Formula, Space group, System, measured, Method, Remark, Result
HfTiAs2, R3m, -, -, r2SCAN, -, states at Fermi level with spin-orbit coupling 0.22 per eV per atom
(NH4)2S5, "P21/c, monoclinic", -, -, r²SCAN+rVV10, -, theoretical least direct gap 2.35 eV
Y3MgRh2, "P4/mmm, tetragonal", -, -, r2SCAN, -, nearest neighbours (Y–Rh) 2.93 Å; nearest neighbours (Y–Mg) 3.36 Å
La2YScS4, "P2/m, monoclinic", -, -, r2SCAN, -, "electrons per atom (filled shells, S 3p) 4.6; band centre from the Fermi level (filled shells, S 3p) -5.03 eV"
Ce2ICl5, "Pm, monoclinic", -, -, HSE06, -, theoretical band gap 4.22 eV
NiCuAu, "Cmcm, orthorhombic", -, -, r2SCAN, -, magnetisation 0.084 T; spin polarisation at Fermi level -30 %
Sr2AgF8, "Immm, orthorhombic", at 300 kelvin, -, r2SCAN, -, lattice thermal conductivity within one 100 nm grain (a) 1.5 W/(m K); lattice thermal conductivity within one 100 nm grain (b) 1.7 W/(m K); lattice thermal conductivity within one 100 nm grain (c) 1.2 W/(m K)
Hf5RuRh4, "P4/mmm, tetragonal", -, -, r2SCAN, -, reflectance (450 nm) 33 %; reflectance (550 nm) 34 %; reflectance (633 nm) 48 %; reflectance (650 nm) 51 %
SrB2C2 (1 0 0), "P4/mbm, tetragonal", film thickness 10.8 Å, -, HSEsol+SOC, -, theoretical band gap 0.71 eV
Gd2GeO5, "C2/c, monoclinic", at 600 kelvin, -, r2SCAN, -, frequency below which heat is carried (50%) 42 cm-1; frequency below which heat is carried (90%) 197 cm-1
"orthorhombic Sb2Se3(101) on a cubic GaP(110) substrate, coincidence cell 2", -, -, -, r²SCAN+rVV10, -, work of separation 0.353 J/m²; shortest distance across 2.63 Å; interface dipole -0.434 eV
sulvanite-type Cu3TaS4, -, -, -, r2SCAN, -, bulk over shear modulus 1.58; longitudinal sound speed 3.95 km/s; transverse sound speed 2.32 km/s; mean sound speed 2.57 km/s; Debye temperature 278 K; minimum lattice thermal conductivity 0.63 W/(m K)
SrTa2N4, "Cmcm, orthorhombic", -, -, r²SCAN shifted to the HSE06 gap, -, refractive index at long wavelengths 3.07; electronic permittivity 9.43; refractive index at 589 nm 3.47; birefringence at long wavelengths 0.458; birefringence at 589 nm 0.962; onset of direct absorption at 1 per μm 1.47 eV
MnNp2I8, C2/m, -, -, r²SCAN+U+rVV10, -, magnetisation 0.36 T
PbTiS2Se2, "P3m1, trigonal", -, -, rVV10, -, density of states within about 0.4 eV of the Fermi level 0.519 states/eV per atom
BaSrAg2Se2F2, P4mm, -, -, r2SCAN, -, isochoric specific heat at 298 K 0.300 J/(g K)
Hf4AlSnC2, "P-6m2, hexagonal", -, -, r2SCAN, -, phonon energy below which half of the resistivity at 77 K lies 15 meV
V4Cr3Ni, "Pmmm, orthorhombic", -, -, r2SCAN, "metallic, and in good metals electrons carry most of the heat", bulk over shear modulus 1.85; longitudinal sound speed 6.04 km/s; transverse sound speed 3.38 km/s; mean sound speed 3.76 km/s; Debye temperature 482 K; minimum lattice thermal conductivity 1.3 W/(m K)
FeOsO4, "P-421m, tetragonal", -, -, r2SCAN, -, net moment 0.00 μB per atom
WMo2Cr, P4/mmm, -, -, r2SCAN, -, site moments (W) 0.16 μB; site moments (Mo) -0.33 μB; site moments (Cr) 0.84 μB
Hf2FeRh, "P4/mmm, tetragonal", -, -, r2SCAN, -, field gradient Vzz (Hf) 1.21 ×10²¹ V/m²; field gradient's asymmetry (Hf) 0.53; quadrupole coupling size (Hf) 98.7 MHz; highest NQR line (Hf) 20.5 MHz; field gradient Vzz (Fe) -1.08 ×10²¹ V/m²; field gradient's asymmetry (Fe) 0.00
Y2Pt4In3Ge, "P-4m2, tetragonal", -, -, r2SCAN, -, resistivity times mean free path along worst axis 65.9 ×10⁻¹⁶ Ω m²
K6InS4, P63mc, -, -, r²SCAN+rVV10, -, resistivity times mean free path along worst axis 214 ×10⁻¹⁶ Ω m²
4H-SiC, P63mc, +1% biaxial strain in the (10-10) plane, unstrained SiC (R3m): volume = 10.33 Å³/atom (diffraction), r2SCAN, -, volume 10.5 Å³ per atom
Ca3MgTe4, "R-3m, rhombohedral", -, -, HSE06, -, theoretical least direct gap 3.24 eV
TiWN2, "P3m1, trigonal", "neutral vacancy on the tungsten sublattice (site 2 of 2), 32-atom supercell, referenced to the pure elements", -, PET-OMAD-S (machine-learned potential), -, defect formation energy 1.18 eV
B20 MnSi, P213, -, formation enthalpy = -60 kJ/mol, r²SCANh, -, energy of formation -0.12 eV per atom
dietzeite (Ca2CrO4(IO3)2·H2O), -, -, -, r2SCAN, -, hole mass (along a) 15 m_e; hole mass (along b) 28 m_e
C34H30O8, "P-1, triclinic", -, -, r²SCAN+rVV10, -, "electrons per atom (filled shells, C 2p) 2.7; band centre from the valence band top (filled shells, C 2p) -5.15 eV; electrons per atom (filled shells, H 1s) 0.7; band centre from the valence band top (filled shells, H 1s) -5.56 eV; electrons per atom (filled shells, O 2p) 4.4; band centre from the valence band top (filled shells, O 2p) -4.21 eV"
BiCo4O8, "C2/m, monoclinic", -, -, r²SCAN+U, -, nearest neighbours (Co–O) 1.85 Å; nearest neighbours (Bi–O) 2.35 Å
W3Ru3Pt2, Pmmm, -, -, r2SCAN, -, absorption of a small sphere in water (400 to 700 nm) 8.3 μm²/μm³; absorption of a small sphere in water (700 to 1350 nm) 2.8 μm²/μm³
Hf2TiNi4Sb4, "I-42m, tetragonal", valence-band holes, -, HSE06+SOC, -, Seebeck coefficient at 900 K (doping 1e+18 per cm³) 100 μV/K; Seebeck coefficient at 900 K (doping 1e+19 per cm³) 427 μV/K; Seebeck coefficient at 900 K (doping 1e+20 per cm³) 300 μV/K; Seebeck coefficient at 900 K (doping 1e+21 per cm³) 142 μV/K